First-principles data

crystal, space group, case, functional, result, experiment
TlLaBrCl3, Pmc21, -, r2SCAN+rVV10, volume 27.6 Å³ per atom, -
B1 NaBr, -, -, PBE, volume 27.6 Å³ per atom, "volume = 26.65 Å³/atom (305 K, diffraction)"
In2Ba3P4, #58, -, r2SCAN, net moment 0.00 μB per atom, -
AgAl3, #123, keeping the Ru3Ag lattice, PBEsol, mean distance to the nearest neighbour 2.688 Å; mean distance from the Al site to its 12 nearest neighbours 2.718 Å, -
GaLi3Rb2O4, #72, -, r2SCAN, volume 13.5 Å³ per atom, -
CsSiBr3, #160, -, r2SCAN, energy of formation -1.13 eV per atom, -
BaGe5, #74, -, r2SCAN, share of sunlight that a flat surface absorbs 41 %; plasmonic quality −ε1/ε2 at 800 nm 0.00; reflectance at 800 nm 59 %; transmittance of daylight through a film 10 nm thick 18 %, -
CrHfSi, #62, spin-unpolarized, r2SCAN, density 9.56 g/cm³; cohesive energy 5.37 eV/atom; states at Fermi level 0.46 per eV per atom, -
Li2CN2, #43, -, HSE06, bulk modulus in HSE06 47 GPa; shear modulus in HSE06 17 GPa; Young's modulus in HSE06 46 GPa, -
HT-clinoenstatite MgSiO3, -, -, r2SCAN, volume 10.8 Å³ per atom, MgSiO3 (Pbca): volume = 10.42 Å³/atom (diffraction)
ordered Si0.5Ge0.5, #164, -, r2SCAN, volume 21.3 Å³ per atom, -
CdAgCs2Cl6, #139, -, r2SCAN, density 3.98 g/cm³; cohesive energy 2.85 eV/atom, -